Computed values

rVV10 predicts that the v(S)× defect (site 1 of 4) in ordered Hf₀.₈Ti₀.₂S₀.₈Se₁.₂ in P3m1, #156 (45-atom supercell, referenced to the pure elements) has a formation energy of 4.1 eV.
DFT (r2SCAN) predicts that Rb₃Ba₂RhO₆ in C2/m, #12 has a valence-band effective DOS at room temperature of 4.6e+20 cm⁻³, a spacing between the uppermost valence band and the next one of like spin of 0.73 eV and an energy spacing ΔE between the α- and β-spin valence-band tops of 0.30 eV.
DFT (r2SCAN) predicts that MgZr₅Sn₃ in P6₃/mcm, #193 has a Zr-4d N(EF) per eV per Zr atom of 1.17, a Sn-5s N(EF) per eV per Sn atom of 0.016 and a Sn-5p N(EF) per eV per Sn atom of 0.15.
r2SCAN with HSE06 band edges predicts that Mo2C on AlGaAs2(110) (remark: this method failed a lab check: a barrier's change between two contacts on one III–V crystal; this method failed a lab check: a barrier's change between two nitrides or other such compounds on Si or Ge) has an electron barrier height of 0.59 eV and a hole barrier height of 1.15 eV.
DFT (r2SCAN) gives Y4GaSi3 in Cm a N(E) within ~0.4 eV of EF of 0.535 states/eV per atom, a highest Gamma-point phonon wavenumber of the calculated cell of 326.9 1/cm and a mixing energy relative to YGa and YSi in the Cmcm structure of -17.03 meV per atom.
DFT (r2SCAN) predicts that PtAgIn₄ in P4/mmm, #123 (remark: metallic, and in good metals electrons carry most of the heat) has a bulk-to-shear modulus ratio of 2.92, a longitudinal sound velocity vL of 3.49 km/s, a transverse elastic wave velocity vt of 1.69 km/s, an average sound velocity of 1.90 km/s, a Debye temperature θD of 199 K and a minimum lattice thermal conductivity of 0.47 W m-1 K-1.
r2SCAN+U gives La₂ScTiO₆ in P2₁/c, #14 an atomic volume of 13 A^3/atom.
r2SCAN + spin-orbit coupling gives n-type carriers in β′-molybdenum trioxide in P2₁/c, #14 a thermopower at 900 K for a doping level of 1e+18 cm⁻³ of -696 μV/K, a thermopower at 900 K for a doping level of 1e+19 cm⁻³ of -497 μV/K, a thermopower at 900 K for a doping level of 1e+20 cm⁻³ of -300 μV/K and a thermopower at 900 K for a doping level of 1e+21 cm⁻³ of -120 μV/K.
DSH gives LiAgPb₂I₆ in R3, #146 (at p = 6 GPa) a theoretical band gap of 3.4 eV.
DFT (r2SCAN) gives BaPdSi₃ in I4mm, #107 a pressure coefficient dω/dp of the highest optical phonon of 5.4 cm-1/GPa, a Grüneisen constant of the highest-frequency vibration of 1.28, a smallest Gruneisen parameter of phonon modes at 50 cm-1 and above of 1.26 and a modulus of volume elasticity of 81 GPa.
r2SCAN+rVV10 predicts that a configurationally random alloy of Ti₀.₃₆₇Hf₀.₆₃₃S₃ in P2₁/m, #11 has an E_mix of 6.2 meV per atom, a regular solution parameter Ω of 0.108 eV per shared site, a ρ of 4.75 g/cm^3 and a V/V_Vegard − 1 of 0.4 %.
TASK predicts that Ti₂TaRe₃ in P3m1, #156 has a N(E) within ~0.2 eV of EF of 0.611 states/eV per atom.
DFT (r2SCAN) gives Sc₂PdPt₂Zn in Ibam, #72 a mean Bader basin volume V_Bader of Sc of 10.7 Å3, a mean Bader basin volume V_Bader of Pd of 18.0 Å3, a mean Bader basin volume V_Bader of Pt of 26.1 Å3 and a mean Bader basin volume V_Bader of Zn of 12.7 Å3.
DFT (r2SCAN) gives YSc2 in Cmcm a CIE L* of 79, an a* of 1, a colour coordinate b* of -3 and a C* (CIELAB color) of 3.
hybrid DFT (HSE06) gives the Hf(Ge) defect in α-quartz germanium dioxide (remark: shallow levels aren't counted) a highest thermodynamically stable charge state of 1 e and a most negative thermodynamically stable charge state of 0 e.
r2SCAN+rVV10 shifted to the HSE06 gap predicts that C₄H₁₆In₂N₂S₇Sb₂ in C2/c, #15 has a direct absorption onset at α = 1 μm⁻¹ of 3.75 eV, a theoretical absorption edge offset above Eg of 0.09 eV, a direct absorption onset at α = 10 μm⁻¹ of 4.01 eV, an optical absorption coefficient for vertical transitions at a wavelength of 589 nm of 0.00 per μm and an ideal solar cell efficiency η (thickness L = 0.5 μm, direct absorption) of 0.4 %.
r2SCAN + spin-orbit coupling gives Li₃PrBi₂ in P3̄m1, #164 (remark: The undoped crystal's own electrons and holes change the coefficient by 10 μV/K or more up to 10²⁰ per cm³ at 300 K, up to 10²⁰ at 600 K and up to 10²⁰ at 900 K, and the second set's often at heavier doping and lower temperature too. Those values, of which some even have their sign reversed, hang on the overlap, and on giving electrons and holes the same relaxation time. r2SCAN can close a real gap. In the DFT code and without spin-orbit coupling, HSE06 gives these bands no gap) an intrinsic electrical conductivity divided by the relaxation time at room temperature of 38 ×10¹⁸ per Ω m s, an intrinsic electrical conductivity divided by the relaxation time at 600 K of 40 ×10¹⁸ per Ω m s and an intrinsic electrical conductivity divided by the relaxation time at 900 K of 45 ×10¹⁸ per Ω m s.
DFT (r2SCAN) predicts that MgPd₁₄Sn in P4/mmm, #123 has a number of 4d electrons per palladium atom in filled states of 9.3, a palladium 4d band centre (filled states only, Fermi level at zero) of -2.52 eV, a number of 5s electrons per tin atom in filled states of 1.3, a tin 5s band centre (filled states only, Fermi level at zero) of -8.29 eV, a number of 5p electrons per tin atom in filled states of 2.5 and a tin 5p band centre (filled states only, Fermi level at zero) of -4.30 eV.
r2SCAN+rVV10 predicts that SrMoO₄(001) with a Mo(110) overlayer (remark: this method failed a lab check: a work of adhesion's change between two substrates) has a W_sep of 1.63 J m-2, a work of adhesion (lesser of the work of separation and twice the metal surface energy) of 1.63 J m-2 and a contact angle θ of 121 degrees.
HSE06 + spin-orbit coupling predicts that electrons in Cu2MgSiSe4 in I-42m has a thermopower at 900 K for a doping level of 1e+18 cm⁻³ of -425 μV/K, a thermopower at 900 K for a doping level of 1e+19 cm⁻³ of -236 μV/K and a thermopower at 900 K for a doping level of 1e+20 cm⁻³ of -109 μV/K.
r2SCAN+rVV10 predicts that Ba2Cd in I4/mmm has a bare conduction-electron plasma energy Ep of 3.45 eV, a lowest bare plasma energy over all polarisations of 3.11 eV, a lowest plasmon excitation energy of 7.32 eV, a −ε′/ε″ (633 nm) of 0.79, a solar absorptance of an opaque sample of 43 % and a visible light transmittance of a 10 nm film of 51 %.
r2SCAN+rVV10 with HSE06 band edges predicts that orthorhombic Cu₂SnTe₃(010) deposited on t-ZrO₂(001), lattice match 3 (remark: this method failed a lab check: a barrier's change between two metals on one substrate) has an electron barrier height of 1.48 eV and a hole barrier height of 4.21 eV.
r2SCAN+U predicts that clinopyroxene magnesium metagermanate in C2/c, #15 has a formation enthalpy of -2.4 eV/atom. Experimentally, MgGeO3 (phase not stated) has a formation enthalpy of -1208.3 kJ/mol (298 K).
PBEsol+SOC gives triclinic copper tungstate in P1̄, #2 (remark: not the ground state) a largest atomic spin magnetic moment of 0.592 μ_B and a maximum absolute site-resolved orbital moment m_orb of 0.082 μ_B. Measurements on it find an ordered moment of 0.67 μB (triclinic cuproscheelite, for Cu).